| formula | space group | functional | remark | volume [Å³/atom] | observed |
|---|---|---|---|---|---|
| scheelite-type dysprosium orthovanadate | - | r²SCAN | - | 11.8 | DyVO4 (I41/amd): volume = 13.42 Å³/atom (diffraction) |
| GdAl3 | Pm-3m | r²SCAN | - | 19.3 | - |
| C9H11NO6S | P-1 | r2SCAN+rVV10 | - | 9.0 | - |
| Mn3PdPt2 | P3m1 | r²SCAN | not the ground state | 15.2 | - |